Calculated properties

At the DFT-PBEsol level, tetragonal ZrInN2 (P4/nmm, No. 129) (2 + 2 superlattice) shows a volume per atom of 12.2 Å^3/atom.
According to r²SCAN+rVV10, zeta-Ta4C3 (R-3m) has a volume per atom of 12.2 Å^3/atom.
At the r²SCAN+rVV10 level, orthorhombic barium orthothiosilicate (Ama2, No. 40) shows a volume per atom of 28.0 Å^3/atom.
Measurements on unstrained ZrO2 (P42/nmc) find a volume of 11.16 Å³/atom (diffraction). At the DFT-PBEsol level, tetragonal zirconium(IV) oxide (P42/nmc, No. 137) (+1% uniaxial strain along [110]) shows a volume per atom of 11.2 Å^3/atom.
According to DFT-PBE, U4ZrSiSb3 (P-6c2) has a volume per atom of 23.9 Å^3/atom.
According to r²SCAN+rVV10, AgRuF4 (P21/c) has a volume per atom of 13.0 Å^3/atom.
At the DFT-PBEsol level, hexagonal Ni3SnIn2 (P-6m2, No. 187) shows a volume per atom of 16.8 Å^3/atom.
In experiments on CuI (F-43m), the volume is 29.08 Å³/atom (diffraction). At the rev-vdW-DF2 level, rhombohedral copper monoiodide (R-3m, No. 166) shows a volume per atom of 26.5 Å^3/atom.
According to DFT-r2SCAN, hexagonal Ba2Pt9B6 (P6/mmm, No. 191) has a volume per atom of 15.8 Å^3/atom.
According to DFT-r2SCAN, tetragonal VCd3 (I4/mmm, No. 139) has a volume per atom of 19.9 Å^3/atom.
Experimentally, GaAs (F-43m) has a volume of 22.59 Å³/atom (diffraction). According to DFT-PBEsol, zincblende gallium monoarsenide (F-43m, No. 216) has a volume per atom of 22.7 Å^3/atom.
When AuCu (P4/mmm) at ambient pressure is measured, the volume is 14.39 Å³/atom (diffraction). At the DFT-PBEsol level, L10 AuCu (at 3 GPa) shows a volume per atom of 14.0 Å^3/atom.
At the HSEsol level, trigonal Fr2HfCl6 (P-31m, No. 162) shows a volume per atom of 38.5 Å^3/atom.
According to r²SCANh, Ac3O4(N3) (R-3m) has a volume per atom of 19.0 Å^3/atom.
According to DFT-r2SCAN, hexagonal ordered K0.25Na0.75S (P-6m2, No. 187) has a volume per atom of 24.6 Å^3/atom.
At the DFT-PBEsol level, tetragonal AlIn2N2P (I-4m2, No. 119) shows a volume per atom of 16.1 Å^3/atom.